fluorite-type PrH2
functional: PBE0
volume: 14 Å³ per atom
experiment: volume = 13.80 Å³/atom (diffraction)

CsAuS2O8 (P-1)
functional: HSE06
volume: 17 Å³ per atom
experiment: CsAuS2O8 (P21/c): volume = 16.11 Å³/atom (diffraction)

Sr2Zn6Si3 (P-62m)
functional: r2SCAN
volume: 19 Å³ per atom

LiNiVO4 (Imma)
functional: r²SCAN+U
volume: 10 Å³ per atom

TiMnRuIr (F-43m)
functional: r2SCAN
volume: 14 Å³ per atom

FeCoP (Pnma)
functional: r2SCAN
volume: 11 Å³ per atom

Ca6Ge2O (P21/c)
functional: r2SCAN
volume: 25 Å³ per atom

ScFeRh4Ga2 (P4/mmm)
functional: r2SCAN
volume: 14 Å³ per atom

Mo6IrRh (Pm-3)
functional: r2SCAN
volume: 15 Å³ per atom

NbCo4Al5 (P4/mmm)
functional: PBEsol
volume: 12 Å³ per atom

HgGeMoBr6 (P-1)
functional: r²SCAN+rVV10
volume: 31 Å³ per atom

USSe (Pnma), uniaxial [100] strain of +1%
functional: CHGNet 0.3.0 (machine-learned potential)
volume: 22 Å³ per atom

Hf3PN6 (Cmc2_1)
functional: r2SCAN
volume: 11 Å³ per atom

NaBi3O2(AsO4)2 (P1)
functional: r2SCAN
volume: 15 Å³ per atom

Ca2FeTaO6 (P21/c)
functional: r²SCAN+U
volume: 12 Å³ per atom

Ba2NdUO6 (C2/m)
functional: r²SCAN+U
volume: 17 Å³ per atom

MoSi2-type Ti2Pd
functional: GAM
volume: 16 Å³ per atom
experiment: volume = 16.00 Å³/atom (diffraction)

Rb2InSbI6 (R3), at 1 GPa
functional: PBEsol
volume: 42 Å³ per atom

HfTi2AlN (Cmcm)
functional: PET-OMat-S (machine-learned potential)
volume: 15 Å³ per atom

Mn3CrSe6 (R-3)
functional: r2SCAN
volume: 21 Å³ per atom

YScMg6 (P-6m2)
functional: r2SCAN
volume: 24 Å³ per atom

MgPd9Zn2 (P4/mmm)
functional: r2SCAN
volume: 15 Å³ per atom

Zr3Co2RuGa3 (P-62m)
functional: r2SCAN
volume: 16 Å³ per atom

ScAgZn2 (Fm-3m)
functional: r2SCAN
volume: 16 Å³ per atom